First-principles data

Calculations on SrSc2Pt3 (P4/mmm) with r2SCAN yield a resistivity times mean free path along worst axis of 13.7 ×10⁻¹⁶ Ω m².
With PBEsol, we obtain for Nb₃MoW (#63) a volume of 16.6 Å³/atom.
With r2SCAN, we obtain for La₂Ni₄AgSb₃ (#115) a nearest neighbours (Ni–Sb) of 2.49 Å, a nearest neighbours (Ni–Ag) of 2.54 Å and a nearest neighbours (La–Ni) of 3.28 Å.
Calculations on V₃Al (#123) (-2.4% biaxial strain in the (100) plane, other dimensions held) with r2SCAN yield a lowest optical phonon at the zone centre (negative if imaginary) of 193.6 cm⁻¹.
With Boltzmann equation in PET-OMat, on a structure that the potential relaxed and DFT didn't, we obtain for MnAs₂O₆ (#162) (temperature: 300) (remark: without scattering by spins) a mean lattice thermal conductivity at 300 K by the Boltzmann equation in a learned potential of 10.67 W/(m K), a lattice thermal conductivity in its best direction at 300 K by the Boltzmann equation in a learned potential of 13.29 W/(m K), a lattice thermal conductivity in its worst direction at 300 K by the Boltzmann equation in a learned potential of 5.45 W/(m K), a ratio of the best direction's lattice thermal conductivity to the worst's at 300 K by the Boltzmann equation in a learned potential of 2.44, a mean lattice thermal conductivity with one isotope of each element at 300 K by the Boltzmann equation in a learned potential of 10.69 W/(m K) and a lattice thermal conductivity along a at 300 K by the Boltzmann equation in a learned potential of 13.29 W/(m K).
With r²SCAN shifted to the HSE06 gap, we obtain for cubic CeO₂ an onset of direct absorption at 10 per μm of 3.82 eV, a direct absorption at 589 nm of 0.00 per μm and an efficiency of an ideal solar cell 0.5 μm thick by direct absorption of 0.6 %.
With r2SCAN, we obtain for Sc₃CoGa₃Sn₂ (#189) a mean Bader basin volume (Sc) of 12.2 Å³, a mean Bader basin volume (Co) of 16.6 Å³, a mean Bader basin volume (Ga) of 18.5 Å³ and a mean Bader basin volume (Sn) of 31.1 Å³.
Calculations on In₀.₁₂₅Al₀.₄₃₇₅Ga₀.₄₃₇₅P/GaAs₀.₂₅P₀.₇₅, strained to GaP (110) with HSE06 with spin–orbit coupling yield an electron barrier from the first layer into the second of 0.325 eV, a hole barrier from the first layer into the second of -0.375 eV, a calculated first layer's gap of 2.004 eV and a calculated second layer's gap of 1.953 eV.
With r2SCAN, we obtain for Sc₂Zr (#12) a states at the Fermi level of 0.81 per eV per atom.
Calculations on FePd₅ (#189) with r2SCAN yield a lowest optical phonon at the zone centre (negative if imaginary) of 99.52 cm⁻¹.
Calculations on CuNb₂O₆ (#60) (at 600 K) with r2SCAN yield a lattice thermal conductivity within one 100 nm grain (a) of 2.1 W/(m K), a lattice thermal conductivity within one 100 nm grain (b) of 2.6 W/(m K) and a lattice thermal conductivity within one 100 nm grain (c) of 2.6 W/(m K).
Calculations on LaIr₂SnSb (#129) with r2SCAN yield a mean interband ε2 from 800 to 2500 nm of 26.
With HSE06, we obtain for Sr2La2MgRu3O12 (P21/c) a calculated band gap of 0.85 eV.
Calculations on Tl3AsSe3 (R3m) with revPBE (remark: it relaxed far from the starting structure) yield a bulk modulus of 3 GPa.
Calculations on Mg₅InAs (#123) with r²SCAN+rVV10 yield a density of 3.34 g/cm³, an energy above competing phases of 150 meV/atom, a cohesive energy of 2.30 eV/atom and a states at Fermi level of 0.37 per eV per atom.
Calculations on LiVO₃ (#148) with HSE06 yield a calculated band gap of 4.17 eV. Experiment gives LiVO3 (C2/c) a band gap of 3.1 eV (powder, 295 K, diffuse reflectance).
With r2SCAN, we obtain for 193Ir Mössbauer spectroscopy of Lu₃Ir₃Ga₈ (#71) a mean isomer shift against Ir metal of -0.26 mm/s.
Calculations on Föppl-structure Li₂O₂ with r2SCAN yield a bulk modulus of 81 GPa. Experimentally, it has a bulk modulus of 94.77 GPa (powder, synchrotron XRD in a diamond anvil cell to 57 GPa).
Calculations on the (10-10) surface of BaY3Ru (P63/mmc) (20.2 Å film) with HSE06 yield a density of states within about 0.2 eV of the Fermi level of 0.925 states/eV per atom.
With r2SCAN, we obtain for the (10-10) surface of Y10NiAl3 (P63/mmc) (ending in half a plane of Y over Y) a tensile surface stress averaged over directions of 1.1 N/m.
With PET-OMat-S (machine-learned potential), we obtain for Hg2Cd2Se3Te (P-4m2) an elastic constant C44 of 20.94 GPa, a Poisson's ratio (Hill average) of 0.339, a longitudinal speed of sound in a polycrystal of 3.047 km/s, a transverse speed of sound in a polycrystal of 1.504 km/s and an elastic Debye temperature of 158.7 K.
With HSE06 with spin–orbit coupling, we obtain for SrZn₂Sb₂ (#164) an electron mass in the lightest direction of 0.085 m_e, an electron mass in the heaviest direction of 5.9 m_e, an electron density of states mass of 0.35 m_e, an effective density of conduction states at 300 K of 5.2e+18 per cm³, a hole mass of 0.24 m_e and a hole mass in the lightest direction of 0.20 m_e. As measured, it has a hole mass of 0.56 m_e (powder, 300 K).
With r²SCAN+DMFT at 600 K with a fixed double counting, paramagnetic, we obtain for Ti12Mn12N5 (F-43m) (double counting: fixed, bands: r2scan, kelvin: 600) a paramagnet's gap by DMFT of 0.0 eV, a paramagnet's largest lasting local moment along one axis by DMFT of 1.13 μB and a largest instantaneous local moment along one axis by DMFT of 2.35 μB.
Calculations on Sc₈As₃PS₃ (#166) with r2SCAN yield a states at the Fermi level of 0.45 per eV per atom.